Laboratory data

- Ti3GeC2 (P63/mmc, Z = 2, powder, energy-dispersive XRD): cell volume V (experimental) 146.6 Å³
- Pd17Se15 (cubic, Rh17S15 type, Pm-3m, Z = 2, sample described as Pd1.1Se, X-ray powder diffraction): cell volume V (experimental) 1192 Å³
- NaSn2As2 (rhombohedral layered Zintl phase, R-3m, hexagonal axes, 15 atoms per cell, hexagonal setting, powder XRD): cell volume V (experimental) 381.9 Å³
- NiAs2 (Pnnm, Z = 2, powder): cell volume V (experimental) 97.76 Å³
- Sr3P2O8 (R-3m, hexagonal axes, 39 atoms per cell, 300 K, diffraction): cell volume V (experimental) 497.4 Å³
- BaSO4 (Pnma, Z = 4, single crystal, 300 K, single-crystal X-ray diffraction): cell volume V (experimental) 347.1 Å³
- C5H6O2N2 (Ibam, 120 atoms per cell, 123 K, diffraction): cell volume V (experimental) 1077 Å³
- Fe3O4 (spinel, Fd-3m, Z = 8, 298 K): cell volume V (experimental) 592.7 Å³
- MnO (Fm-3m, Z = 4, diffraction): cell volume V (experimental) 87.53 Å³
- YGe2Rh2 (I4/mmm, 10 atoms per cell, diffraction): cell volume V (experimental) 171.8 Å³
- Cr2B (I4/mcm, 12 atoms per cell, diffraction): cell volume V (experimental) 116 Å³
- Li3LaBi2 (P-3m1, Z = 1, 200 K, diffraction): cell volume V (experimental) 144.4 Å³
- LiZrS2 (Ia (α-NaFeO2 type), R-3m, hexagonal axes, Z = 3, X-ray powder diffraction): cell volume V (experimental) 210.8 Å³
- C8H8ClN3S (P-1, Z = 2, 173 K, diffraction): cell volume V (experimental) 474.7 Å³
- Ca6GaN5 (P63/mcm, 24 atoms per cell): cell volume V (experimental) 416.2 Å³
- BaSe3 (BaS3 type, P-421m, Z = 2, X-ray powder diffraction): cell volume V (experimental) 225.2 Å³
- AuZr2 (C11b, I4/mmm, Z = 2): cell volume V (experimental) 124.8 Å³
- H11C6BrN2O (P-1, 42 atoms per cell, 133 K, diffraction): cell volume V (experimental) 418.4 Å³
- NiZn (β1, CuAu (L1_0) type, P4/mmm, Z = 1, at 50 at.% Ni, X-ray diffraction): cell volume V (experimental) 24.07 Å³
- LiMnO4 (Cmcm, 24 atoms per cell, diffraction): cell volume V (experimental) 294.5 Å³
- BaGe3 (I4/mmm, Z = 8, X-ray powder diffraction): cell volume V (experimental) 782.6 Å³
- KN3 (tetragonal, I4/mcm, Z = 4, 298 K): cell volume V (experimental) 261.7 Å³
- NaNdSiO4 (Pna21, Z = 12, diffraction): cell volume V (experimental) 1012 Å³
- Rb3Cr2Br9 (P63/mmc, Z = 2): cell volume V (experimental) 863.1 Å³